Calculated properties

K2VCl3F [Immm] by LDA (remark: not the ground state) → largest single-site spin moment (m_max) 2.993 Bohr magnetons
As1 K1 Li2 Se4 [I-42m, no. 121] by r2SCAN+rVV10 → V_zz at the Se nucleus 51.9 ×10²¹ V/m², EFG asymmetry parameter η at the Se site 0.12
antiperovskite tetramanganese nitride, under 12 GPa by HSE → lowest q = 0 optical phonon frequency ν_opt (minus sign if imaginary) 214.4 1/cm
Br1 F2 Na1 Sn1 (0 1 0) [P2_1/m, no. 11], t_film = 4.0 Å by r²SCAN → E_vac − E_CBM 1.7 eV
lithium silver vanadium oxide Li2AgVO4 [Pmn2_1, no. 31] by HSEsol → cell volume per atom 12 Å3/atom
zinc aluminum oxide Zn2Al2O5 [R3m, no. 160], (10-11) surface by r²SCAN → surface energy σ 1.4 J/m^2
Y-Rh compound YRh [P6_3/mmc, no. 194] by SevenNet-0 (machine-learned potential) → ΔH_f -0.8 eV/atom [measured: YRh (Pm-3m): formation enthalpy = -152 kJ/mol]
scandium rhodium palladium phosphide Sc3Rh5Pd2P2 [I4/mmm, no. 139] by r²SCAN → ratio of absorption cross-section to particle volume for a small sphere suspended in water at wavelengths of 400 to 700 nm 13 μm²/μm³, ratio of absorption cross-section to particle volume for a small sphere suspended in water at wavelengths of 700 to 1350 nm 5.2 μm²/μm³